Simulation summary

[r2SCAN meta-GGA] Y2Ir4CuP3 (P-4m2): energy above hull = 58 meV/atom, cohesive energy = 6.07 eV/atom, states at Fermi level = 0.30 per eV per atom, unenhanced Sommerfeld coefficient = 7.1 mJ/(mol K²), density = 11.44 g/cm³, formation energy with spin-orbit coupling = -0.969 eV/atom
[r2SCAN+U] Ce5Hf2O12 (C2/m): energy above hull = 32 meV/atom, states at Fermi level = 0.84 per eV per atom, unenhanced Sommerfeld coefficient = 37.4 mJ/(mol K²), density = 7.19 g/cm³, states at Fermi level with spin-orbit coupling = 0.84 per eV per atom
[r2SCAN meta-GGA] NaPd4P2 (Cmmm): energy above hull = 0.0 meV/atom, cohesive energy = 4.01 eV/atom, states at Fermi level = 0.34 per eV per atom, unenhanced Sommerfeld coefficient = 5.60 mJ/(mol K²), density = 7.72 g/cm³
[r2SCAN meta-GGA] Hf2ZnN (R-3m): energy above hull = 87 meV/atom, cohesive energy = 5.79 eV/atom, states at Fermi level = 0.33 per eV per atom, unenhanced Sommerfeld coefficient = 3.12 mJ/(mol K²), density = 11.78 g/cm³, formation energy with spin-orbit coupling = -1.048 eV/atom
[r2SCAN meta-GGA] Ca2Cu3Zn (Fmmm): energy above hull = 46 meV/atom, cohesive energy = 3.01 eV/atom, states at Fermi level = 0.45 per eV per atom, unenhanced Sommerfeld coefficient = 6.36 mJ/(mol K²), density = 4.65 g/cm³
[r2SCAN meta-GGA] Ti4Mo2C3Sb3 (C2/c): energy above hull = 57 meV/atom, cohesive energy = 5.58 eV/atom, states at Fermi level = 0.45 per eV per atom, unenhanced Sommerfeld coefficient = 12.7 mJ/(mol K²), density = 7.31 g/cm³, formation energy with spin-orbit coupling = -0.539 eV/atom
[r2SCAN meta-GGA] Co4NiRh (P-1): energy above hull = 44 meV/atom, cohesive energy = 4.81 eV/atom, states at Fermi level = 0.90 per eV per atom, unenhanced Sommerfeld coefficient = 12.72 mJ/(mol K²), density = 9.66 g/cm³
[r2SCAN meta-GGA] Mn3AlC (Pm-3m): energy above hull = 0.0 meV/atom, cohesive energy = 4.36 eV/atom, states at Fermi level = 0.52 per eV per atom, unenhanced Sommerfeld coefficient = 6.05 mJ/(mol K²), density = 5.46 g/cm³
[r2SCAN meta-GGA] Hf3Pd12Cu (P4/mmm): energy above hull = 9 meV/atom, cohesive energy = 5.20 eV/atom, states at Fermi level = 0.39 per eV per atom, unenhanced Sommerfeld coefficient = 14.7 mJ/(mol K²), density = 12.62 g/cm³, formation energy with spin-orbit coupling = -0.688 eV/atom
[r2SCAN meta-GGA] CsCl-type TiFe: energy above hull = 0.0 meV/atom, cohesive energy = 4.90 eV/atom, states at Fermi level = 0.19 per eV per atom, unenhanced Sommerfeld coefficient = 0.88 mJ/(mol K²), density = 6.79 g/cm³; vs observed: Sommerfeld coefficient 0.18 mJ/(mol K²) (CsCl type, annealed), density 6.5 g/cm³ (298 K, as-cast)
[r2SCAN meta-GGA] WNi3Rh (P21/m): energy above hull = 50 meV/atom, cohesive energy = 5.55 eV/atom, states at Fermi level = 0.80 per eV per atom, unenhanced Sommerfeld coefficient = 9.45 mJ/(mol K²), density = 12.72 g/cm³, formation energy with spin-orbit coupling = -0.067 eV/atom
[r2SCAN meta-GGA] LiYNi2Ge2 (P-3m1): energy above hull = 0.0 meV/atom, cohesive energy = 4.43 eV/atom, states at Fermi level = 0.49 per eV per atom, unenhanced Sommerfeld coefficient = 6.96 mJ/(mol K²), density = 6.42 g/cm³
[r2SCAN meta-GGA] Mn2Ni (I41/amd): energy above hull = 40 meV/atom, cohesive energy = 3.86 eV/atom, states at Fermi level = 0.53 per eV per atom, unenhanced Sommerfeld coefficient = 3.78 mJ/(mol K²), density = 7.39 g/cm³
[r2SCAN meta-GGA] Zr2Co (Pnma): energy above hull = 41 meV/atom, cohesive energy = 5.54 eV/atom, states at Fermi level = 0.77 per eV per atom, unenhanced Sommerfeld coefficient = 5.46 mJ/(mol K²), density = 7.20 g/cm³; vs observed: Zr2Co (I4/mcm): Sommerfeld coefficient 27.99 mJ/(mol K²) (at a low temperature, by calorimetry)
[r2SCAN meta-GGA] SrIrPdSi2 (I-4m2): energy above hull = 52 meV/atom, cohesive energy = 5.28 eV/atom, states at Fermi level = 0.57 per eV per atom, unenhanced Sommerfeld coefficient = 6.70 mJ/(mol K²), density = 8.11 g/cm³, formation energy with spin-orbit coupling = -0.803 eV/atom
[r2SCAN meta-GGA] NbFePt14 (P4/mmm): energy above hull = 40 meV/atom, cohesive energy = 5.95 eV/atom, states at Fermi level = 0.93 per eV per atom, unenhanced Sommerfeld coefficient = 35.2 mJ/(mol K²), density = 19.62 g/cm³, formation energy with spin-orbit coupling = -0.266 eV/atom
[r2SCAN meta-GGA] Y2Pt2Au (P4/mbm): energy above hull = 17 meV/atom, cohesive energy = 5.77 eV/atom, states at Fermi level = 0.53 per eV per atom, unenhanced Sommerfeld coefficient = 6.20 mJ/(mol K²), density = 11.97 g/cm³, formation energy with spin-orbit coupling = -1.135 eV/atom
[r2SCAN+U] CuPtO2 (Pmmm): energy above hull = 75 meV/atom, states at Fermi level = 0.33 per eV per atom, unenhanced Sommerfeld coefficient = 3.16 mJ/(mol K²), density = 10.1 g/cm³, formation energy with spin-orbit coupling = -0.665 eV/atom
[r2SCAN meta-GGA] Ca2Ag3Zn (Cm): energy above hull = 0.0 meV/atom, cohesive energy = 2.67 eV/atom, states at Fermi level = 0.44 per eV per atom, unenhanced Sommerfeld coefficient = 6.24 mJ/(mol K²), density = 5.79 g/cm³
[r2SCAN meta-GGA] YSc2GaO (P4/mmm): energy above hull = 88 meV/atom, cohesive energy = 5.15 eV/atom, states at Fermi level = 0.67 per eV per atom, unenhanced Sommerfeld coefficient = 7.90 mJ/(mol K²), density = 4.93 g/cm³
[r2SCAN meta-GGA] FeSi2 (iron disilicide) (C2/m): energy above hull = 136 meV/atom, cohesive energy = 4.81 eV/atom, states at Fermi level = 0.31 per eV per atom, unenhanced Sommerfeld coefficient = 2.22 mJ/(mol K²), density = 5.15 g/cm³; vs observed: FeSi2 (β, Cmce): density 4.93 g/cm³ (300 K)
[r2SCAN+U+rVV10] KAg2MoBr8 (P-1): energy above hull = 68 meV/atom, states at Fermi level = 0.43 per eV per atom, unenhanced Sommerfeld coefficient = 12.2 mJ/(mol K²), density = 4.84 g/cm³
[r2SCAN meta-GGA] K3NpZr2S6 (C2/m): energy above hull = 26 meV/atom, cohesive energy = 4.81 eV/atom, states at Fermi level = 0.19 per eV per atom, unenhanced Sommerfeld coefficient = 5.5 mJ/(mol K²), density = 4.19 g/cm³, formation energy with spin-orbit coupling = -1.796 eV/atom
[r2SCAN+rVV10] tetragonal indium monotelluride (InTe): energy above hull = 67 meV/atom, cohesive energy = 2.95 eV/atom, states at Fermi level = 0.02 per eV per atom, unenhanced Sommerfeld coefficient = 0.12 mJ/(mol K²), density = 6.28 g/cm³, formation energy with spin-orbit coupling = -0.364 eV/atom; vs observed: density 6.29 g/cm³ (298 K), formation enthalpy -71.2 kJ/mol, or -0.369 eV/atom (298.15 K, direct synthesis in a calorimetric bomb)
[r2SCAN meta-GGA] PtCrO4 (I41md): energy above hull = 0.0 meV/atom, cohesive energy = 4.83 eV/atom, states at Fermi level = 0.31 per eV per atom, unenhanced Sommerfeld coefficient = 4.38 mJ/(mol K²), density = 8.46 g/cm³, formation energy with spin-orbit coupling = -1.424 eV/atom
[r2SCAN meta-GGA] Pd4Cu5Ge (P-1): energy above hull = 28 meV/atom, cohesive energy = 4.18 eV/atom, states at Fermi level = 0.27 per eV per atom, unenhanced Sommerfeld coefficient = 6.4 mJ/(mol K²), density = 10.29 g/cm³
[r2SCAN meta-GGA] SrCrCuAs2 (I-4m2): energy above hull = 55 meV/atom, cohesive energy = 3.66 eV/atom, states at Fermi level = 0.38 per eV per atom, unenhanced Sommerfeld coefficient = 4.50 mJ/(mol K²), density = 5.71 g/cm³
[r2SCAN meta-GGA] Cu2RhS4 (Imma): energy above hull = 74 meV/atom, cohesive energy = 3.92 eV/atom, states at Fermi level = 0.81 per eV per atom, unenhanced Sommerfeld coefficient = 13.44 mJ/(mol K²), density = 5.09 g/cm³
[r2SCAN meta-GGA] La2CeCuS5 (Cmc21): energy above hull = 27 meV/atom, cohesive energy = 5.50 eV/atom, states at Fermi level = 0.30 per eV per atom, unenhanced Sommerfeld coefficient = 6.39 mJ/(mol K²), density = 5.18 g/cm³
[r2SCAN meta-GGA] Mn3RuS6 (R-3): energy above hull = 126 meV/atom, cohesive energy = 4.14 eV/atom, states at Fermi level = 0.36 per eV per atom, unenhanced Sommerfeld coefficient = 8.4 mJ/(mol K²), density = 4.42 g/cm³
[r2SCAN meta-GGA] LaYMg6 (R-3m): energy above hull = 4 meV/atom, cohesive energy = 2.41 eV/atom, states at Fermi level = 0.47 per eV per atom, unenhanced Sommerfeld coefficient = 8.88 mJ/(mol K²), density = 3.05 g/cm³
[r2SCAN meta-GGA] Sc4NiPd (F-43m): energy above hull = 0.0 meV/atom, cohesive energy = 4.65 eV/atom, states at Fermi level = 1.26 per eV per atom, unenhanced Sommerfeld coefficient = 17.88 mJ/(mol K²), density = 4.96 g/cm³